DFT results

Cu5 In1 in P-62m was studied in HSE06, where its electronic density of states near the Fermi level (within about 0.2 eV) equals 0.240 states/eV per atom.
Within r2SCAN with HSE06 band edges, antisite N on the B sublattice (NB) in Al7 B1 N8 in Cm (at the chemical potential limit most favorable to the defect) is found to have a formation energy (E_F = E_g/2) of 6.10 eV.
Y5SiBi4 in I4/m was studied in r2SCAN+rVV10, where its mean energy of the filled bismuth 6p states measured from the Fermi level equals -1.79 eV.
Nd2MnGa6 in Fm-3m was studied in r2SCAN, where its shear modulus equals 48 GPa and its Young's modulus equals 119 GPa.
HfZrNb2 in Cmm2 was studied in r2SCAN, where its abs(C_Q) for Zr equals 22.9 MHz and its highest NQR transition frequency for Zr equals 6.86 MHz.
Cu3 F12 Li1 Rb4 in I4/mmm was studied in r2SCAN, where its magnetic moment per atom equals 0.00 μ_B/atom.
Bi1 K1 O12 P4 in P21/c was studied in r2SCAN, where its pressure derivative of the band gap equals 72.3 meV/GPa, its calculated dE_g/d ln V equals -3.89 eV, its calculated volume deformation potential of the minimum direct band gap equals -3.91 eV and its incompressibility K equals 53.8 GPa.
Within r2SCAN, Cd1 Cl2 O1 Pb1 in P21/c is found to have a mean atomic volume of 23.0 Å³/atom.
Within HSE06, Ca1 Eu1 H2 I2 in P4mm is found to have a calculated band gap of 2.62 eV.
ordered Hg0.75Zn0.25S in P-43m was studied in r2SCAN + spin-orbit coupling, where its spin-orbit splitting energy Δ_0 of the valence band equals 0.045 eV, its spin-splitting energy ΔE (VB) equals 0.00 meV and its spin-splitting energy ΔE (CB) equals 0.00 meV.
Within r2SCAN, Ba1 Ga4 Pt6 in P-6m2 is found to have a mean Ba Bader volume of 21.9 Å3, a mean Pt Bader volume of 19.9 Å3 and a mean Ga Bader volume of 11.8 Å3.
Within r2SCAN, Ca2Bi2O5 in P-1 is found to have an elastic modulus c45 of 0.6 GPa, an elastic modulus c46 of 1.4 GPa and an elastic modulus c56 of 3.8 GPa.
C4 Mn3 O12 Sr1 in R32 was studied in r2SCAN+U, where its basal-plane hole effective mass equals 7.5 m_0 and its c-axis hole mass m_h,c equals 6.4 m_0.
Within r2SCAN, MgB in R-3m is found to have a perceptual lightness L* of 85, an a* of 1, a CIELAB b* (+ yellow, − blue) of 1 and a metric chroma C*_ab of 2.
Ag3 Cl6 Li1 in Cmmm was studied in r2SCAN, where its Li-site V_zz equals 0.14 ×10²¹ V/m², its lithium electric field gradient (EFG) asymmetry parameter equals 0.06, its abs(C_Q) for Li equals 0.138 MHz and its highest NQR transition frequency for Li equals 0.069 MHz.
Li-natrolite (Li2Al2Si3O10·2H2O) was studied in r2SCAN, where its c-axis hole mass m_h,c equals 1.8 m_0.
Within r2SCAN, C1 Hf1 In1 Ti1 in P63mc is found to have a shear modulus of 102 GPa, a Young's modulus of 245 GPa, a Poisson's ratio ν of 0.20, a volumetric mass density of 8.98 g/cm3, an incompressibility K of 136 GPa and a Ranganathan–Ostoja-Starzewski anisotropy index of 0.06.
Within r2SCAN with HSE06 band edges, antisite Cu on the Ga sublattice (CuGa) in Be1 Cu1 Ga1 Se3 in Cm (at the chemical potential limit most favorable to the defect) (remark: further charges may be stable) is found to have an E_form at the VBM (q = -1) of 0.54 eV and an E_form at the VBM (q = -2) of 1.65 eV.
Within r2SCAN, Zr4PtCu in I422 is found to have a bulk elastic modulus of 131 GPa.
antiperovskite tetracobalt nitride (biaxially strained by +1.6% in the (001) plane) was studied in r2SCAN, where its electronic density of states near the Fermi level (within about 0.2 eV) equals 0.956 states/eV per atom, its DOS spin polarization near E_F equals -79.68 %, its largest local magnetic moment (spin contribution) equals 2.109 Bohr magnetons, its strain energy per atom equals 7.125 meV per atom and its half-trace of the in-plane stress tensor (compression negative) equals 6.885 GPa. Experiment gives Co4N (Pm-3m) an ordered moment of 1.75 μB (film, for Co, 17 K, polarised neutron reflectivity at 0.5 T).
The (110) facet of cubic barium fluoride (top layer BaF2, then BaF2) was studied in r2SCAN, where its position of filled surface states above the valence band edge equals 0.38 eV and its azimuthally averaged tensile surface stress equals 0.2 N/m.
Within r2SCAN+D3(BJ), P substituting for Si in CuSiO3 in Pmma (12.5% P) (remark: not the ground state) is found to have a total magnetization of the cell of 7 Bohr magnetons and a largest local magnetic moment (spin contribution) of 0.657 Bohr magnetons.
Within r2SCAN, Ho1 In1 Zn1 in P63/mmc is found to have a bulk elastic modulus of 73 GPa.
Within r2SCAN, a neutral N vacancy (VN) in Hf5 N6 Sc1 in C2/m is found to have a change in net magnetic moment per vacancy of 0.00 Bohr magnetons.